Task: estimate the HSE06 result for tetragonal Pb4SnSTe4 [I4/mmm, no. 139] (-1.6% uniaxial deformation along [001]).
Answer: volume 32.3 Å³ per atom

Q: What does HSE06+D3 give for tetragonal AgAlTe2 [I-42d, no. 122]?
A: The volume is 29.2 Å³ per atom.
As measured, AgAlTe2 (I-42d) has a volume of 29.31 Å³/atom (diffraction).

Task: estimate the r2SCAN+U result for the random-alloy phase of ZnxMn1−xV2O4 (x = 0.75) [I4_1/a, no. 88].
Answer: volume 10.8 Å³ per atom

Q: What does r2SCAN give for rhombohedral Y3InTe6 [R3, no. 146]?
A: The volume is 35.2 Å³ per atom.

Task: estimate the HSE06 result for orthorhombic ZrPt2 [Immm, no. 71].
Answer: volume 17.3 Å³ per atom

Task: estimate the PET-MAD-S 1.6 (machine-learned potential) result for ZrTaV4 [Pmma] (2 + 2 superlattice).
Answer: volume 15.8 Å³ per atom

Q: What does r2SCAN give for orthorhombic CoCrO4 [Cmcm, no. 63]?
A: The volume is 11.6 Å³ per atom.
When it is measured, the volume is 11.92 Å³/atom (diffraction).

Task: estimate the r2SCAN result for tetragonal TiPdBi [I4/mmm, no. 139].
Answer: volume 20.2 Å³ per atom

Q: What does r2SCAN give for rhombohedral La2SnTe [R-3m, no. 166]?
A: The volume is 35.6 Å³ per atom.

Task: estimate the EAM (force field) result for monoclinic Mo4Pd3Pt5 [C2, no. 5].
Answer: volume 15.4 Å³ per atom

Task: estimate the PBEsol result for rhombohedral Cs4HgP2 [R-3m, no. 166].
Answer: volume 43.2 Å³ per atom

Q: What does r2SCAN+rVV10 give for triclinic Au2(Se6)(AsF6)2 [P-1, no. 2]?
A: The volume is 16.9 Å³ per atom.

Q: What does r2SCAN give for monoclinic Ag2Mg2SiO5 [P2_1/m, no. 11]?
A: The volume is 13.1 Å³ per atom.

Task: estimate the r2SCAN result for Y2CuAl2 [C2/m].
Answer: volume 21.7 Å³ per atom

Task: estimate the AM05 result for rhombohedral KAl3(SO4)2(OH)6 [R-3m, no. 166].
Answer: volume 9.5 Å³ per atom
In the lab, it shows a volume of 9.32 Å³/atom (diffraction).

Task: estimate the BEEF-vdW result for Zr8Co7Bi8 [F-43m].
Answer: volume 21.1 Å³ per atom

Q: What does r2SCAN+rVV10 give for hexagonal PbS [P6_3/mmc, no. 194]?
A: The volume is 31.9 Å³ per atom.
As measured, PbS (Fm-3m) has a volume of 25.91 Å³/atom (150 K, diffraction).

Q: What does r2SCAN give for monoclinic YbReSi2O7 [C2, no. 5]?
A: The volume is 11.9 Å³ per atom.

Task: estimate the HSEsol result for Sr4Bi2O [I4/mmm].
Answer: volume 30.6 Å³ per atom

Q: What does PET-OMAD-S (machine-learned potential) give for tetragonal CdPb4S5 [I4/mmm, no. 139] (-2% uniaxial deformation along [100])?
A: The volume is 24.6 Å³ per atom.

Q: What does r2SCAN+rVV10 give for orthorhombic RbKS [Pnma, no. 62]?
A: The volume is 31.6 Å³ per atom.

Q: What does r2SCAN give for Zr12TaIn3 [P4/mmm]?
A: The volume is 22.3 Å³ per atom.

Task: estimate the CHGNet 0.3.0+D3(BJ) (machine-learned potential) result for tetragonal Ba2HgMoO6 [I4/m, no. 87].
Answer: volume 15.4 Å³ per atom

Task: estimate the r2SCAN+U result for monoclinic Cu2ScO4 [C2/c, no. 15].
Answer: volume 9.9 Å³ per atom